Calculations on AgUS3 (space group C2/m) with r2SCAN with independent particles and HSE06's gap yield a polarization anisotropy of the absorption onset of 0.18 eV, an electronic contribution to the relative permittivity at the independent-particle level of 8.48, a theoretical maximum solar cell efficiency for a film 30 nm thick of 17.8 % and an abs. coeff. (589 nm) of 25.54 per μm.
Calculations on Ba2 Mg1 S3 (space group Immm, orthorhombic) with HSEsol yield a calculated bandgap of 3.0 eV.
Calculations on Cr5 Cs1 Se8 (space group C2/m, monoclinic) (under an applied pressure of 1.5 GPa) with DFT-PBEsol yield a cell volume per atom of 21 A^3/atom.
With r2SCAN + spin-orbit coupling, we obtain for p-type transport in cubic LaH$_3$ (remark: The undoped crystal's own electrons and holes change the coefficient by 10 μV/K or more up to 10¹⁸ per cm³ at 300 K, up to 10¹⁹ at 600 K and up to 10²⁰ at 900 K, and the second set's often at heavier doping and lower temperature too. Those values hang on the gap, and on giving electrons and holes the same relaxation time. r2SCAN usually makes a gap too narrow. HSE06 gives these bands a gap of 0.21 eV) a (PF/τ)_max (300 K) of 1.9 ×10¹⁰ W/(m K² s), a (PF/τ)_max (600 K) of 4.7 ×10¹⁰ W/(m K² s) and a (PF/τ)_max (900 K) of 8.2 ×10¹⁰ W/(m K² s).
With r2SCAN+rVV10, we obtain for the Cu$_3$Au (111)–SrF$_2$ (111) interface (remark: this method failed a lab check: a work of adhesion's change between two substrates) an interfacial work of separation of 0.45 J/m^2, a work of adhesion (lesser of the work of separation and twice the metal surface energy) of 0.45 J/m^2 and a contact angle of 136 degrees.
With DFT (r2SCAN), we obtain for cubic ReO$_3$ an unscreened intraband plasma energy of 5.88 eV, a ħω of the lowest plasmon of 2.32 eV, an energy width of the transparent range above the plasmon of 0.68 eV, a Q$_{LSP}$ (−ε′/ε″) at 633 nm of 6.4, a solar energy absorption of an opaque layer of 29 % and a luminous transmittance T$_{lum}$ for a 10 nm thin film of 95 %. In experiments on it, the plasma energy is 5.5 eV (by Drude analysis of optical data, on a bulk sample).
With GW (G0W0@r2SCAN), we obtain for Ge2 Sb2 Se5 (space group P$\bar{3}$m1, trigonal) a calculated lowest direct bandgap of 0.51 eV, a Z factor at the valence band edge of 0.76, a CBM quasiparticle weight Z of 0.77, a calculated band gap including spin-orbit coupling of 0.43 eV and a calculated direct gap E$_g$,dir with spin-orbit coupling included of 0.43 eV.
With hybrid DFT (HSE06), we obtain for YInPt2O7 (space group Imma) a cell volume per atom of 12 A^3/atom.
With B3LYP, we obtain for a neutral Cd interstitial in Cd1 Hg2 Se1 Te2 (space group Cm, monoclinic) (simulation box of 36 atoms) (remark: doubtful) a M$_{tot}$ per cell of 0.000 μ_B.
With r2SCAN+D3(BJ)-ATM, we obtain for C2 Mo3 N2 Nb1 (space group P$\bar{6}$m2, hexagonal) an electronic density of states near the Fermi level (within about 0.4 eV) of 0.250 states/eV per atom.
With DFT (r2SCAN), we obtain for HfNb2S (space group P4/nmm) a heat of formation of -0.8 eV per atom.
With DFT (r2SCAN), we obtain for Ni$_{0.59}$Co$_{0.26}$Hf$_{0.15}$ glass (remark: a learned potential made the glass) a mass per unit volume of 10.490 g/cm3 and an energy of formation of -0.125 eV per atom.
With DFT-PBEsol, we obtain for Ti1 V5 (space group C2/m, monoclinic) a cell volume per atom of 13 A^3/atom.
Calculations on a Ge antisite on the B site in B1 Ge1 Li1 O4 (space group I$\bar{4}$, tetragonal) with hybrid DFT (HSE06) yield a (+1/−1) transition level above the valence band of 4.79 eV and a (+1/−1) transition level below the conduction band of 1.99 eV.
With DFT (r2SCAN), we obtain for SrPd2Ga (space group R-3m) a shear elastic modulus of 38.3 GPa, a Young modulus of 101 GPa, a Poisson's ratio (μ) of 0.32, a crystal density of 7.92 g/cm3, a modulus of hydrostatic compression of 90.5 GPa and a universal anisotropy of 0.20.
Calculations on Ir2 La4 Ru1 (space group C2/m, monoclinic) with DFT (r2SCAN) yield a stiffness coefficient c$_{44}$ of 18.9 GPa, a stiffness coefficient c$_{55}$ of 25.1 GPa, a stiffness coefficient c$_{66}$ of 16.2 GPa, a stiffness coefficient c$_{15}$ of 11.7 GPa, a stiffness coefficient c$_{25}$ of -8.3 GPa and a stiffness coefficient c$_{35}$ of 9.0 GPa.
With DFT (r2SCAN), we obtain for Ca2 Ce1 O4 (space group Pbam, orthorhombic) an electron effective mass of 26.00 m_0.
With r2SCAN+rVV10, we obtain for C28H28Cl6Fe2N4O2S2 (space group P-1) a heat of formation of -0.1 eV per atom.
Calculations on EuIrGe2 (space group Cmcm) with DFT (r2SCAN) yield a heat of formation of -0.7 eV per atom.
Calculations on Cr13Mn3 (space group Amm2) with DFT (r2SCAN) yield a heat of formation of 0.0 eV per atom.
Calculations on Bi2 Ca3 Pd4 (space group C2/m, monoclinic) with DFT (r2SCAN) yield an ε$_1$ at 633 nm of -1.8 and an imaginary part of the dielectric function at 633 nm of 17.
Calculations on Cl6 In1 Li1 Mn1 (space group P4$_2$nm, tetragonal) with r2SCAN+U yield an average Bader volume per Li atom of 3.7 Å3, an average Bader volume per Mn atom of 11.5 Å3, an average Bader volume per In atom of 13.7 Å3 and an average Bader volume per Cl atom of 29.6 Å3.
Calculations on Cs1 N4 Nb1 Rb1 V1 (space group F$\bar{4}$3m, cubic) with PET-OMAD-S (machine-learned potential) yield a cell volume per atom of 20 A^3/atom.
With r2SCAN+rVV10, we obtain for Cl6 Cs1 Rb1 Zr1 (space group P$\bar{3}$1c, trigonal) a cell volume per atom of 36 A^3/atom.
With DFT (r2SCAN), we obtain for ordered Hf$_{0.5}$Ti$_{0.5}$Al (space group P4/mmm, tetragonal) a calculated band gap including spin-orbit coupling of 0.00 eV.
Calculations on Bi2 Ge1 Se4 (space group R$\bar{3}$m, rhombohedral) with DFT (LDA) yield a calculated widest band gap in the vicinity of the Fermi level of 0.373 eV and a calculated energy of the lowest unoccupied state relative to the highest occupied state of 0.373 eV.
Calculations on p-type transport in S4 Sr1 Y2 (space group Pnma, orthorhombic) with r2SCAN + spin-orbit coupling yield a S (900 K, doping 1e+18 cm⁻³) of 680 uV/K, a S (900 K, doping 1e+19 cm⁻³) of 483 uV/K, a S (900 K, doping 1e+20 cm⁻³) of 289 uV/K and a S (900 K, doping 1e+21 cm⁻³) of 127 uV/K.
Calculations on AsTe3 (space group R-3m) with r2SCAN+rVV10 yield an As 4s orbital occupancy per atom of 1.9, a centroid of the occupied As 4s PDOS (E$_F$ = 0) of -10.78 eV, an As 4p orbital occupancy per atom of 3.3, a centroid of the occupied As 4p PDOS (E$_F$ = 0) of -3.57 eV, a Te 5s orbital occupancy per atom of 1.9 and a centroid of the occupied Te 5s PDOS (E$_F$ = 0) of -11.60 eV.
Calculations on Sr$_3$GeO (100) grown on MgTe$_2$ (110), fit 2 with r2SCAN+rVV10 yield an interfacial work of separation of 1.71 J/m^2, a shortest film–substrate distance of 2.80 angstrom and an interfacial dipole of -1.87 eV.
Calculations on Na3Eu(CO3)3 (space group Ama2) with DFT (r2SCAN) yield a shear elastic modulus of 30.7 GPa, a Young modulus of 78.9 GPa, a Poisson's ratio (μ) of 0.29, a crystal density of 3.41 g/cm3, a modulus of hydrostatic compression of 59.5 GPa and a universal anisotropy of 0.45.
With PET-MAD-S 1.6 (machine-learned potential), we obtain for C5 Si2 Ti1 W2 (space group R3m, rhombohedral) (+2% uniaxial deformation along [0001]) a lowest zone-center optical phonon frequency (negative if imaginary) of 58.48 1/cm.
With r2SCAN+U, we obtain for Cl1 Cu2 H3 O3 (space group C2/m, monoclinic) a cell volume per atom of 10 A^3/atom. As measured, Cl1 Cu2 H3 O3 (P21/c) has a volume of 10.53 Å³/atom (294 K, diffraction).